compound; space group; system; theory; remark; result; measured
orthorhombic ZrNbW2N4; Pmm2; -1.5% equibiaxial strain in (001), other strain components zero; DFT-PBE; -; density of states within about 0.2 eV of the Fermi level 0.256 states/eV per atom; -
orthorhombic Na2Zn; Pnma; -; r2SCAN+rVV10; -; volume 28 Å³ per atom; -
tetragonal SrTa2O6; P4/mmm; compare: structure; PBE against the same structure; -; energy in PBE above the lower structure in its try's report 23 meV per atom; -
(001) tetragonal Ti2NbN3 surface; I4/mmm; 12.8-Å-thick slab; LDA (VWN); -; calculated band gap 0.0 eV; -
monoclinic Lu2TiO5; C2/c; -; DFT-PBE; -; net moment 0.0 μB per atom; -
cubic Ba3PbSe4; Pm-3m; -; DFT-PBE; -; "shear modulus (Hill average) 20.87 GPa; Young's modulus (Hill average) 52.84 GPa; Poisson's ratio (Hill average) 0.266; longitudinal speed of sound in a polycrystal 3.449 km/s; transverse speed of sound in a polycrystal 1.948 km/s; elastic Debye temperature 196.7 K"; -
orthorhombic CsPbF3; Pnma; -; DFT (r2SCAN); -; net moment 0.0 μB per atom; -
AgAuBe2; P21; -; DFT (r2SCAN); -; net moment 0.0 μB per atom; -
tetragonal In3As2Sb; I-4m2; -; PET-OMAD-S (machine-learned potential); -; volume 30 Å³ per atom; -
Si: silicon with 3 As added and 4 Si removed, in charge state +1, structure 2d8283; -; -; PBEsol; -; energy from the start -0.68 eV; -
trigonal TiGeBr6; P31m; -; HSE06+D3; -; net moment 0.0 μB per atom; -
monoclinic GdOF; Cm; -; DFT (r2SCAN); -; calculated least direct gap 4.20 eV; -
monoclinic PrNi3O6; C2; -; DFT (r2SCAN); 4f moments left out; net moment 0.0 μB per atom; -
tetragonal NbRu2Al; P4/mmm; -; PET-OMAD-S (machine-learned potential); -; volume 14 Å³ per atom; NbRu2Al (Fm-3m): volume 14.43 Å³/atom (diffraction)
zinc-blende CdS; -; biaxial ε∥ = -2.4%, (001) plane; DFT-PBEsol; -; "hole mass (harmonic mean over directions) 0.258 m_e; shear modulus (Hill average) 16.61 GPa; Young's modulus (Hill average) 45.91 GPa; energy relative to the unstrained cell 4.511 meV/atom; mean in-plane stress, positive in tension -1.172 GPa"; "unstrained CdS (P63mc): shear modulus 15 GPa, Young's modulus 41 GPa (polycrystal, 298 K); unstrained CdS (phase not stated): hole mass 0.8 m_e (weighted average)"
monoclinic Na2Fe3O8; C2/m; -; DFT (r2SCAN); -; energy of formation -1.5 eV per atom; -